Computed values

## BaHPO4·H2O (No. 1)
DFT-HSE06 results
calculated bandgap energy: 7.0 eV

## TiCu2Al (Fm-3m), at 8 GPa
DFT (LDA) results
mean atomic volume: 12 A^3/atom
measured: TiCu2Al (Fm-3m) at ambient pressure: volume 13.66 Å³/atom (diffraction)

## Li2TiS3 (C2/c)
r2SCAN+rVV10 results
net magnetization: 0.0 Bohr magnetons per atom

## YZnPb (No. 216)
DFT (LDA) results
C44: 13.97 GPa
Poisson's ratio (Voigt–Reuss–Hill average): 0.363
isotropic aggregate VP: 3.252 km s⁻¹
vt (polycrystal): 1.509 km s⁻¹
Debye temperature from elastic wave velocities: 177.0 K

## TaMoW2 (P4/mmm)
DFT-PBEsol results
minimum optical phonon frequency ω_min at the Γ point (imaginary modes negative): 149.8 cm⁻¹
ρab (phonon-limited, 300 K): 3.935 micro-ohm cm
c-axis ρe-ph at 300 K: 4.010 micro-ohm cm
electron-phonon coupling constant λ: 0.180
electronic MFP λe (T = 300 K): 26.76 nm

## Pd2AlI2 (No. 166)
rev-vdW-DF2 results
ρ_calc: 6.64 g/cm3
electronic DOS g(EF): 0.33 per eV per atom

## Mo2NbCN2 (P3m1)
DFT-PBEsol results
mean atomic volume: 10 A^3/atom

## Li4ScTaO6 (No. 71)
DFT-r2SCAN results
mean atomic volume: 10 A^3/atom

## GdAu2Si2 (I4/mmm)
DFT-r2SCAN results
ρ_calc: 10.88 g/cm3
E_hull (compound itself excluded from the hull): -26 meV/atom
cohesive energy (E_coh): 4.64 eV/atom
electronic DOS g(EF): 0.23 per eV per atom

## CsTl(NO3)2 (No. 25), gap: HSE06, wavelength: 589, thickness: 500
r2SCAN with independent particles and HSE06's gap results
ion-clamped dielectric constant within the independent-particle approximation (IPA): 2.92

## CaMn5As4 (C2/m)
DFT-r2SCAN results
maximum on-site magnetic moment: 4.43 μB
Js: 0.00 T
energetic preference for ferromagnetism over the lowest-lying alternative ordering: -332 meV per magnetic atom

## NbRuAs (P-62m)
DFT-r2SCAN results
net magnetization: 0.2 Bohr magnetons per atom